La1 Sb1 Sn1 [Cmcm, #63]
functional: r2SCAN+rVV10
energy above hull: 130 meV/atom
cohesive energy: 4.38 eV/atom
states at Fermi level: 0.45 per eV per atom
unenhanced Sommerfeld coefficient: 3.15 mJ/(mol K²)
density: 7.23 g/cm³
formation energy with spin-orbit coupling: -0.888 eV/atom

Ge1 Hf2 O6 [C2/c, #15]
functional: PET-MAD, harmonic, at constant volume, on a structure that the potential relaxed and DFT didn't
harmonic heat capacity at 298 K by a learned potential: 162.9 J/(mol K)

As2 Pd7 Sn1 Te2 [I4/mmm, #139]
functional: r²SCAN
energy above hull: 21 meV/atom
cohesive energy: 3.93 eV/atom
states at Fermi level: 0.32 per eV per atom
unenhanced Sommerfeld coefficient: 9.0 mJ/(mol K²)
density: 9.08 g/cm³
formation energy with spin-orbit coupling: -0.400 eV/atom

Co5 Nb1 Ti4 [P4/mmm, #123], under 3 GPa pressure
functional: PBEsol+DMFT
electronic heat capacity coefficient γ: 50.61 mJ/(mol K²)

Hf1 P2 S6 [Fdd2, #43]
functional: r2SCAN+rVV10, harmonic, at constant volume
harmonic heat capacity at 298 K by r2SCAN: 188.1 J/(mol K)

Mn24 Ta5 [I-43m, #217]
functional: r²SCAN
energy above hull: 57 meV/atom
cohesive energy: 4.03 eV/atom
states at Fermi level: 0.73 per eV per atom
unenhanced Sommerfeld coefficient: 49.9 mJ/(mol K²)
density: 9.00 g/cm³
formation energy with spin-orbit coupling: 0.010 eV/atom

Ag1 Cd1 Cr4 Se8 [F-43m, #216]
functional: r²SCAN
energy above hull: 4 meV/atom
cohesive energy: 3.46 eV/atom
states at Fermi level: 0.35 per eV per atom
unenhanced Sommerfeld coefficient: 11.6 mJ/(mol K²)
density: 5.67 g/cm³

Al2 O1 Ti6 [Fm-3m, #225]
functional: PBEsol+DMFT
electronic heat capacity coefficient γ: 2.772 mJ/(mol K²)

C1 Re8 W1 [Pmn21, #31]
functional: r2SCAN, quasi-harmonic to first order, at constant pressure, with the electrons' part, if any
heat capacity at constant pressure at 300 K by r2SCAN: 234 J/(mol K)

WPt2Cu [P4/mmm]
functional: r²SCAN
energy above hull: 1 meV/atom
cohesive energy: 6.07 eV/atom
states at Fermi level: 0.46 per eV per atom
unenhanced Sommerfeld coefficient: 4.36 mJ/(mol K²)
density: 18.42 g/cm³
formation energy with spin-orbit coupling: -0.250 eV/atom

Al1 Co1 Hf1 Zn1 [F-43m, #216]
functional: r²SCAN
energy above hull: 110 meV/atom
cohesive energy: 4.38 eV/atom
states at Fermi level: 0.18 per eV per atom
unenhanced Sommerfeld coefficient: 1.68 mJ/(mol K²)
density: 9.37 g/cm³
formation energy with spin-orbit coupling: -0.346 eV/atom

Mo1 N5 Zr4 [R-3m, #166]
functional: PBEsol+DMFT
electronic heat capacity coefficient γ: 12.17 mJ/(mol K²)

lithium metatitanate (Li2TiO3) [Imm2, #44]
functional: r2SCAN+U, harmonic, at constant volume
harmonic heat capacity at 298 K by r2SCAN+U: 109.8 J/(mol K)
lab value: Li2TiO3 (C2/c): heat capacity = 109.9 J/(mol K) (298.15 K)

Ru3 Sn2 Ta2 [R3m, #160]
functional: r²SCAN
isochoric heat capacity (50 K): 43.4 J/(mol K)
isochoric heat capacity (100 K): 109.9 J/(mol K)
isochoric heat capacity (200 K): 153.3 J/(mol K)
isochoric heat capacity (298 K): 164.5 J/(mol K)
isochoric heat capacity (600 K): 172.2 J/(mol K)
isochoric heat capacity (1000 K): 173.6 J/(mol K)

K1 Sb1 Sn1 [P63mc, #186]
functional: r2SCAN+rVV10
vibrational entropy (50 K): 27.3 J/(mol K)
vibrational entropy (100 K): 62.4 J/(mol K)
vibrational entropy (200 K): 108.6 J/(mol K)
vibrational entropy (298 K): 137.4 J/(mol K)
vibrational entropy (600 K): 189.0 J/(mol K)
vibrational entropy (1000 K): 227.1 J/(mol K)

A15 Nb3Pt [Pm-3n, #223]
functional: GGA-PBEsol
mean linear thermal expansion coefficient at 300 K: 6.427 10⁻⁶/K
mean Grüneisen parameter at 300 K: 1.790
heat capacity at constant pressure at 300 K: 99.28 J/(mol K)
entropy at 298.15 K: 143.84 J/(mol K)

AsF5 [P63/mmc]
functional: r2SCAN+rVV10
vibrational entropy (50 K): 37.2 J/(mol K)
vibrational entropy (100 K): 75.0 J/(mol K)
vibrational entropy (200 K): 129.6 J/(mol K)
vibrational entropy (298 K): 171.0 J/(mol K)
vibrational entropy (600 K): 259.8 J/(mol K)
vibrational entropy (1000 K): 332.4 J/(mol K)

B2 NiSi [Pm-3m]
functional: r2SCAN, harmonic, at constant volume
harmonic heat capacity at 298 K by r2SCAN: 45.2 J/(mol K)
lab value: NiSi (Pnma): heat capacity = 46.3 J/(mol K) (290 to 373 K)

Ca1 Se2 Sn1 [R-3m, #166]
functional: LDA
lowest optical phonon at the zone centre (negative if imaginary): 69.26 cm⁻¹
mean linear thermal expansion coefficient at 300 K: 15.77 10⁻⁶/K
thermal expansion coefficient across the c axis at 300 K: 18.58 10⁻⁶/K
thermal expansion coefficient along the c axis at 300 K: 10.15 10⁻⁶/K
mean Grüneisen parameter at 300 K: 1.733
heat capacity at constant pressure at 300 K: 98.92 J/(mol K)

rock-salt PbTe [Fm-3m]
functional: GGA-PBEsol
mean linear thermal expansion coefficient at 300 K: 18.64 10⁻⁶/K
mean Grüneisen parameter at 300 K: 2.076
heat capacity at constant pressure at 300 K: 51.10 J/(mol K)
entropy at 298.15 K: 109.20 J/(mol K)
lab value: linear thermal expansion coefficient = 19.8 10⁻⁶/K (300 K), Grüneisen parameter = 2.03 (rocksalt, X-ray diffraction), heat capacity = 50.7 J/(mol K), standard entropy = 110 J/(mol K) (298 K)

La2Au6Al [P-3m1]
functional: r²SCAN
energy above hull: 41 meV/atom
cohesive energy: 4.29 eV/atom
states at Fermi level: 0.38 per eV per atom
unenhanced Sommerfeld coefficient: 8.10 mJ/(mol K²)
density: 12.68 g/cm³
formation energy with spin-orbit coupling: -0.742 eV/atom

Al2 Ba1 [Fd-3m, #227]
functional: r²SCAN
energy above hull: 59 meV/atom
cohesive energy: 3.31 eV/atom
states at Fermi level: 0.52 per eV per atom
unenhanced Sommerfeld coefficient: 3.69 mJ/(mol K²)
density: 4.13 g/cm³

Pt1 Sc1 Zn2 [Pmmn, #59]
functional: r²SCAN
energy above hull: 24 meV/atom
cohesive energy: 3.92 eV/atom
states at Fermi level: 0.39 per eV per atom
unenhanced Sommerfeld coefficient: 3.68 mJ/(mol K²)
density: 9.88 g/cm³
formation energy with spin-orbit coupling: -0.747 eV/atom

Se4 V1 Zr1 [P2/m, #10]
functional: PBEsol+DMFT
electronic heat capacity coefficient γ: 29.922 mJ/(mol K²)